{"formula": "La2AgAu4Zn3", "sg": "P-4m2", "xc": "r2SCAN", "worst-axis ρ_0λ [×10⁻¹⁶ Ω m²]": 19.7}
{"formula": "Sr4SbAsN", "sg": "Cmcm", "xc": "r²SCAN+rVV10", "Sb 5s electron count per atom (filled states)": 1.8, "occupied Sb 5s band center relative to the Fermi level [eV]": -7.83, "Sb 5p electron count per atom (filled states)": 4.8, "occupied Sb 5p band center relative to the Fermi level [eV]": -0.88, "As 4s electron count per atom (filled states)": 1.8, "occupied As 4s band center relative to the Fermi level [eV]": -8.89}
{"formula": "orthorhombic Ag-Pt compound AgPt3", "sg": "Pmmm, No. 47", "xc": "LDA", "mean atomic volume [Å³ per atom]": 15.0, "measured": "AgPt3 (Pm-3m): volume = 14.83 Å³/atom (diffraction)"}
{"formula": "paramontroseite vanadium(IV) oxide", "sg": "Pnma, No. 62", "xc": "HSE06", "E (HSE06) [GPa]": 199, "modulus of rigidity from HSE06 [GPa]": 78, "bulk modulus [GPa]": 153.2, "measured": "VO2 (monoclinic M1, P21/c): bulk modulus = 194 GPa (single crystal, 300 K, single-crystal XRD equation of state)"}
{"formula": "trigonal Cd-Ir-Sn compound CdIr2Sn2", "sg": "P-3m1, No. 164", "xc": "OFR2", "density of states within about 0.2 eV of the Fermi energy [states/eV per atom]": 0.400}
{"formula": "NaLu(SeO4)2", "sg": "C2/m", "xc": "r2SCAN", "sodium electric field gradient (V_zz) [×10²¹ V/m²]": -0.98, "quadrupole asymmetry parameter for sodium": 0.43, "magnitude of C_Q(Na) [MHz]": 2.46, "highest zero-field quadrupole resonance frequency of the Na nuclei [MHz]": 1.27, "lutetium electric field gradient (V_zz) [×10²¹ V/m²]": -7.57, "quadrupole asymmetry parameter for lutetium": 0.04}
{"formula": "lime (CaO)", "case": "Ti_Ca defect", "xc": "the study of a defect in HSE06 (with r²SCAN's lattice and size correction)", "HSE06 donor ionization energy [eV]": 1.03, "defect acceptor ionization energy E_A − E_V calculated with HSE06 [eV]": 5.16, "depth of the deepest CTL from the closest band edge (HSE06 hybrid functional) [eV]": 2.21}
{"formula": "orthorhombic iron nickel boride FeNiB2", "sg": "Amm2, No. 38", "xc": "r2SCAN", "remark": "metallic, and in good metals electrons carry most of the heat", "bulk-to-shear modulus ratio": 1.69, "longitudinal sound velocity [km s⁻¹]": 8.12, "shear wave velocity [km s⁻¹]": 4.67, "v_m [km s⁻¹]": 5.19, "Debye temperature θ_D [K]": 773, "lower limit of lattice thermal conductivity [W m⁻¹ K⁻¹]": 2.4}